First-principles data

Q: What does r2SCAN+rVV10 with HSE06 band edges give for an InSe/HfS3 heterobilayer (remark: this method failed a lab check: barrier for holes)?
A: The barrier height for holes going from HfS3 to InSe is -0.0779 eV.

Task: estimate the r²SCAN result for the (001) surface of SrAgAl6 (P4/mmm) (ending in Sr over Al and, on the other side, ending in Al over 2 Al).
Answer: surface energy averaged over both terminations 1.13 J/m^2 and mean direction-averaged surface stress (tensile positive) 1.2 N/m

Q: What does HSE06 with spin–orbit coupling give for positive charge carriers (holes) in ordered Hg0.25Cd0.75Te (#121)?
A: The Seebeck coefficient (1e+18 cm⁻³ doping, 300 K) is 454 uV/K, the Seebeck coefficient (1e+19 cm⁻³ doping, 300 K) is 260 uV/K, the Seebeck coefficient (1e+20 cm⁻³ doping, 300 K) is 98 uV/K and the Seebeck coefficient (1e+21 cm⁻³ doping, 300 K) is 28 uV/K.

Task: estimate the r2SCAN+rVV10 result for hexagonal LaCu2(10-11) grown on orthorhombic TiSi(001), fit 2.
Answer: ideal work of separation 2.42 J/m^2, shortest interatomic distance across the interface 2.27 Å and work function difference (LaCu2 minus TiSi) -0.795 eV

Task: estimate the HSE06 result for Ba2As2S5 (100) (#29) (outermost layer S (out of AsS), subsurface As (out of AsS) and S, from the bulk band edges).
Answer: surface ionization potential 5.81 eV

Task: estimate the r2SCAN with spin–orbit coupling result for Y12Co6Sb (Im-3).
Answer: Y orbital moment for magnetization along the a axis -0.003 Bohr magnetons and Co orbital moment for magnetization along the a axis 0.043 Bohr magnetons

Q: What does r2SCAN+U give for Ca2ScWO6 (#12)?
A: The separation of the two highest valence bands in the VBM spin channel is 2.30 eV.

Task: estimate the r2SCAN+U result for RbU(SO4)2 (P63/mmc).
Answer: unsigned quadrupole coupling constant (QCC) of S 1.21 MHz and highest nuclear quadrupole resonance frequency of sulfur 0.607 MHz

Q: What does r2SCAN+rVV10 shifted to the HSE06 gap give for C6H20FeN14O8 (#2)?
A: The static refractive index n(0) is 1.64, the electronic dielectric constant is 2.68, the optical constant n at 589 nm is 1.67, the Δn(λ → ∞) is 0.329, the birefringence (λ = 589 nm) is 0.378 and the Abbe's number is 23.

Q: What does r²SCAN give for a dilute Fe solute in Ti2GeSi3 (Pmmn) (remark: it replaces Si)?
A: The E_sol at the solubility limit is 1.10 eV, the volume change is -0.1 Å³ per solute atom and the magnetic moment of the solute atom is 2.7 Bohr magnetons.

Q: What does HSE06 give for ZnScGaO4 (#160)?
A: The electronic dielectric constant is 3.74, the refractive index is 1.93, the birefringence Δn is 0.028, the R (below Eg) is 0.101 and the αe is 8.99 Å³ per formula unit.

In the lab, NaFeO2 (R-3m) shows a saturation moment per atom of 1.25 μB (in a saturating field, pulsed-field magnetization to 25 T).
Task: estimate the r2SCAN0 result for β-sodium ferrite (remark: in its own antiferromagnetic order).
Answer: net magnetic moment μ 0.00 μB/atom

Task: estimate the r²SCAN result for Ca2Zn3GaAl4 (#115).
Answer: principal EFG component Vzz at the Ca site 1.21 ×10²¹ V/m², EFG asymmetry parameter η at the Ca site 0.34, unsigned quadrupole coupling constant (QCC) of Ca 1.20 MHz, highest nuclear quadrupole resonance frequency of calcium 0.254 MHz, principal EFG component Vzz at the Ga site -4.60 ×10²¹ V/m² and EFG asymmetry parameter η at the Ga site 0.00

Q: What does a learned potential, on a structure that the potential relaxed and DFT didn't give for MgSn24S53 (#8)?
A: The volume after relaxation with a machine-learning interatomic potential instead of DFT is 23.47 Å³ per atom, the ΔEf with both energy and relaxation from an ML potential instead of DFT is -0.485 eV/atom and the machine-learned force field energy above the hull of competing phases (MLFF-optimised geometry, not optimised by DFT) is 41 meV atom⁻¹.

Q: What does r²SCAN give for SrCo2Ge2 (101) (#139) (outermost layer Ge, subsurface Co)?
A: The directionally averaged tensile surface stress is 0.0 N/m.

Q: What does r2SCAN+rVV10 shifted to the HSE06 gap give for Pb3MgBr8 (#166)?
A: The direct optical absorption onset E_onset at 1 μm⁻¹ is 3.89 eV, the theoretical absorption onset relative to the band gap is 0.22 eV, the direct optical absorption onset E_onset at 10 μm⁻¹ is 4.51 eV, the linear absorption coefficient (direct transitions, 589 nm) is 0.00 per μm and the ideal solar conversion efficiency of a 0.5 micron thick PV cell without phonon-assisted absorption is 0.3 %.

Q: What does GGA-PBEsol give for WGeO4 (#123)?
A: The density of states within about 0.2 eV of the Fermi energy is 0.541 states/eV per atom.

Q: What does RPA+ on r2SCAN's orbitals give for migration of the fluorine interstitial in zircon-type hafnium(IV) silicate (charge state -1) (remark: this method missed its lab check)?
A: The activation energy for migration along [0 0 1] is 0.05 eV.

Task: estimate the r2SCAN+rVV10 result for C6H4O2NBr (#2).
Answer: electron m* at 12° relative to [10−1] 1.8 m_e, electron m* at 9° relative to [1−11] 4.6 m_e and electron m* at 16° relative to [110] 13 m_e

Q: What does r²SCAN give for BaSc2Sn3 (#51)?
A: The net magnetic moment μ is 0.00 μB/atom.

Q: What does r²SCAN give for La3Au2Al7 (#166)?
A: The mean net atomic charge of La from Bader analysis is 1.24 e, the mean net atomic charge of Au from Bader analysis is -2.20 e and the mean net atomic charge of Al from Bader analysis is 0.10 e.

Q: What does HSE06 with spin–orbit coupling give for mobile electrons in Ge2OF2 (#12)?
A: The Seebeck coefficient (1e+18 cm⁻³ doping, 300 K) is -620 uV/K, the Seebeck coefficient (1e+19 cm⁻³ doping, 300 K) is -422 uV/K, the Seebeck coefficient (1e+20 cm⁻³ doping, 300 K) is -231 uV/K and the Seebeck coefficient (1e+21 cm⁻³ doping, 300 K) is -85 uV/K.

Task: estimate the r²SCAN result for La3PdPt2 (R-3c).
Answer: density of states at the Fermi energy including spin-orbit interaction 0.57 per eV per atom

Q: What does r²SCAN give for Au3InSb2 (#139)?
A: The unsigned quadrupole coupling constant (QCC) of Sb is 136 MHz and the highest nuclear quadrupole resonance frequency of antimony is 40.7 MHz.

Q: What does r²SCAN give for AgPdTe2 (Pmma)?
A: The density of states at the Fermi energy including spin-orbit interaction is 0.50 per eV per atom.

Q: What does r2SCAN+rVV10 give for PuHIBr (#160)?
A: The n-type DOS effective mass is 12 m_e, the effective density of states at the conduction band edge at 300 K is 1e+21 cm^-3, the energy of the next same-spin conduction band above the lowest conduction band is 0.12 eV, the density of states effective mass of holes is 28 m_e, the effective DOS Nv (T = 300 K) is 3.6e+21 cm^-3 and the separation of the two highest valence bands in the VBM spin channel is 0.29 eV.

Q: What does r²SCAN give for ordered LaNi2Sb0.5As1.5 (#115)?
A: The intraband plasma frequency is 3.46 eV, the Fermi-surface rms average of vF is 4.47 ×10⁵ m/s, the figure of merit ρ0λ is 19.6 ×10⁻¹⁶ Ω m², the lowest plasma frequency ωp is 2.75 eV, the ωp,max is 3.77 eV and the ρλ along the most favorable axis is 16.1 ×10⁻¹⁶ Ω m².

Q: What does r²SCAN give for ScNb2Pd9 (#123)?
A: The mean net atomic charge of Sc from Bader analysis is 1.67 e, the mean net atomic charge of Nb from Bader analysis is 1.46 e and the mean net atomic charge of Pd from Bader analysis is -0.51 e.

Task: estimate the PET-MAD-S 1.6+D3(BJ) (machine-learned potential) result for HfSe2 (hafnium(IV) selenide) (#62).
Answer: atomic volume 20.3 Å³ per atom

Q: What does r2SCAN with spin–orbit coupling give for LiScS2 (#166)?
A: The undoped conductivity σ along lattice vector a divided by scattering time τ at 900 K is 0.00017 ×10¹⁸ per Ω m s and the conductivity-to-relaxation-time ratio (undoped, c direction, 900 K) is 0.00011 ×10¹⁸ per Ω m s.

Q: What does r²SCAN give for Na2MnTiS4 (P2/m) (at 300 K)?
A: The lattice thermal conductivity (kL) is 1.8 W/(m·K), the κL (isotopically pure) is 1.8 W/(m·K), the lattice thermal conductivity at a grain size of 100 nm is 1.6 W/(m·K), the phonon thermal diffusivity Dph is 0.90 mm²/s, the isochoric heat capacity Cv is 2.04 MJ/(m³ K) and the anharmonic phonon line width in % of frequency (heat-capacity-weighted average) is 5.7.

Q: What does GGA-PBEsol give for CoCN2 (cobalt cyanamide) (#194)?
A: The heat of formation is 0.21 eV/atom.